{"compound": "P3N5", "space_group": "P21/c", "measured": "P3N5 (amorphous): optical gap 5.1 eV (film, approximate value)", "method": "HSE06", "calculated energy gap [eV]": 4.47}
{"compound": "CaYbSbI", "space_group": "No. 160", "method": "HSE06", "calculated energy gap [eV]": 1.30}
{"compound": "SnSi23O48", "space_group": "No. 65", "method": "r2SCAN0", "calculated energy gap [eV]": 8.88}
{"compound": "C22F14", "space_group": "No. 14", "system": "(010) biaxial strain, ε∥ = -3%, ε⊥ = 0", "measured": "C22F14 (P21/c): band gap 2.5 eV (film, 10 nm)", "method": "HSE06+D3", "calculated energy gap [eV]": 1.07}